Computed values

formula	symmetry	case	functional	remark	result	experiment
Cs2SrH2F2	I4/mmm	-	r²SCAN	-	frequency of the most intense infrared-active mode 326 cm⁻¹; IR intensity of the strongest mode 2916 km/mol per formula unit; volume-normalised total infrared band strength 38.67 km/mol per Å³; IR intensity ratio I_max/ΣI 43 %; frequency of the highest optical mode at q = 0 neglecting LO–TO splitting 915 cm⁻¹	-
Ba4Cl5F3	P-43m	-	PET-OMAD-S (machine-learned potential)	doubtful: the cell and its end members may not have kept one structure	energy relative to the composition-weighted average of BaF2 and BaCl2 in their Fm-3m forms 143.4 meV atom⁻¹	-
TiGa3	P4/mmm	-	PBEsol+SOC	-	computed E_g 0.00 eV	TiGa3 (tetragonal, I4/mmm): band gap = 0 eV (a metal, no gap)
Ti5Ga3H	P63/mcm	-	a learned potential, quasi-harmonic to first order, on a structure that the potential relaxed and DFT didn't	-	MLIP-predicted CLTE at T = 300 K, averaged over the three axes 11.3 10⁻⁶/K; mean α_L (ML potential, 300–1000 K) 12.5 10⁻⁶/K; average Grüneisen parameter at 300 K from a machine-learning potential 1.69; (∂P/∂T)_V at 300 K from a machine-learned interatomic potential 4.18 MPa/K; lattice thermal expansion coefficient (1/a)(da/dT) at 300 K with an ML potential 9.1 10⁻⁶/K; b-axis CTE at 300 K (ML potential) 9.1 10⁻⁶/K	-
MoS2	-	2D sheet, bilayer, one layer rotated by 180°, S at the hollow site	vdW-DF-cx	-	valence band maximum below the vacuum level 5.50 eV	-
CaO	-	uniaxial strain ∥ [111]: +1.6%	GW (G0W0@PBE)	-	computed direct band gap 6.359 eV	unstrained CaO (NaCl structure, Fm-3m): smallest direct gap = 6.88 eV (2 K, at X)
cubic Laves phase CaIr2	-	-	PBE	-	formation energy -0.45 eV atom⁻¹	-
In2AlSb3	I-4m2	-	PBEsol	-	G_Hill 23.23 GPa; VRH Young's modulus 59.69 GPa; elastic stiffness coefficient c11 82.23 GPa; elastic stiffness coefficient c12 21.30 GPa; elastic stiffness coefficient c13 35.70 GPa	-
SrIBr	Pnma	temperature: 300	Boltzmann equation in PET-MAD, on a structure that the potential relaxed and DFT didn't	-	orientationally averaged κ_ph at T = 300 K from the BTE with MLIP force constants 0.82 W m-1 K-1; BTE-calculated κ_latt in the direction of easiest heat flow at 300 K (ML interatomic potential) 0.83 W m-1 K-1; MLIP-BTE phonon thermal conductivity at 300 K, minimised over all directions 0.80 W m-1 K-1; lattice thermal conductivity anisotropy ratio κ_max/κ_min at 300 K (BTE, machine-learned potential) 1.03; mean lattice contribution to the thermal conductivity at 300 K with all elements monoisotopic (Boltzmann equation, machine-learnt potential) 0.82 W m-1 K-1; average phonon broadening relative to mode frequency at 300 K from the BTE with a machine-learning force field 4.0 %	-
LaAu	Cmcm	-	revPBE	-	computed E_g 0.00 eV	-
InAl2As3	I-4m2	-	B3LYP	-	computed E_g 2.24 eV	-
TaSiN2	P3m1	-	MACE-MPA-0 (machine-learned potential)	-	average volume per atom 11.2 A^3/atom	-
MgO	-	pressurized to 6 GPa	PET-OMat-S+D3(BJ) (machine-learned potential)	-	average volume per atom 9.0 A^3/atom	MgO (Fm-3m) at ambient pressure: volume = 9.44 Å³/atom (diffraction)
IrPt	P-6m2	-	r²SCAN	-	formation energy 0.20 eV atom⁻¹	-
CSi5	I-4m2	-	PBEsol	-	average volume per atom 16.4 A^3/atom	-
antifluorite Na2Te	-	uniaxial strain ∥ [001]: -3%	HSE06@PBE	-	computed E_g 2.81 eV	-